Computed values

compound; symmetry; functional; remark; result; observed
orthorhombic Cs7Au5O2; No. 71; HSE06 + spin-orbit coupling; -; undoped conductivity over relaxation time (900 K) 0.00025 ×10¹⁸ per Ω m s; -
trigonal LiGaTe2; No. 156; r2SCAN+rVV10; -; "density 4.79 g/cm³; energy above competing phases 129 meV/atom; cohesive energy 3.00 eV/atom"; -
monoclinic GdAu3O6; No. 15; HSEsol; the magnetic order is undecided; "largest atomic moment 6.89 μB; magnetisation 0.00 T; lead of parallel spins over the best other order 0.0 meV per magnetic atom"; -
orthorhombic Mg3HgSe4; No. 25; mBEEF; doubtful; hole mass (harmonic mean over directions) 0.750 m_e; -
tetragonal Ti5MnCo4; No. 123; DFT-r2SCAN; -; "permittivity at 633 nm (ε1) 14; permittivity at 633 nm (ε2) 24"; -
monoclinic SrFe2(PO4)2·2H2O; No. 12; r2SCAN+U; -; net moment 0.0 μB/atom; -
C16H14O7; P-1; r2SCAN+rVV10 shifted to the HSE06 gap; -; "refractive index at long wavelengths 1.83; electronic permittivity 3.36; refractive index at 589 nm 2.05; birefringence at long wavelengths 0.588; birefringence at 589 nm 1.019; onset of direct absorption at 1 per μm 2.60 eV"; -
trigonal Mo2VSe4Te2; No. 156; HSE06+D3(BJ); doubtful: it includes the strain energy of another functional's geometry; energy of formation -0.6 eV/atom; -
tetragonal AgScGeS4; No. 82; DFT-PBEsol; -; volume 24 Å³/atom; -
tetragonal Be2SnGeP4; No. 82; DFT-r2SCAN; -; "strongest infrared line 555 cm-1; strongest infrared line's intensity 815 km/mol; total infrared intensity 2278 km/mol; highest polar longitudinal frequency 609 cm-1"; -
zinc-blende CdTe; F-43m; bond-order (force field); -; volume 34 Å³/atom; volume 34.01 Å³/atom (diffraction)
MnCr2O8; P-3; r2SCAN+U+rVV10; -; "effective density of valence states at 300 K 5.4e+20 per cm³; distance to the next valence band of its spin 0.01 eV; distance to the valence top of the other spin 0.04 eV"; -
amorphous Se55As29Te16; -; r2SCAN with HSE06's shift; a learned potential made the glass; refractive index at 1550 nm 3.160; -
TiV3O8; Cc; r2SCAN+U; -; "elastic constant (C44) 60.6 GPa; elastic constant (C55) 74.1 GPa; elastic constant (C66) 52.5 GPa; elastic constant (C15) 12.0 GPa; elastic constant (C25) 7.3 GPa; elastic constant (C35) -2.4 GPa"; -
tetragonal NbSn2; No. 140; DFT-PBEsol; -; energy of formation -0.2 eV/atom; -
Y3PtO; Cmcm; DFT-r2SCAN; -; "interband ε2 (0.5 eV) 47; interband ε2 (0.75 eV) 28; interband ε2 (1 eV) 22; interband ε2 (1.25 eV) 23; interband ε2 (1.5 eV) 19; interband ε2 (2 eV) 12"; -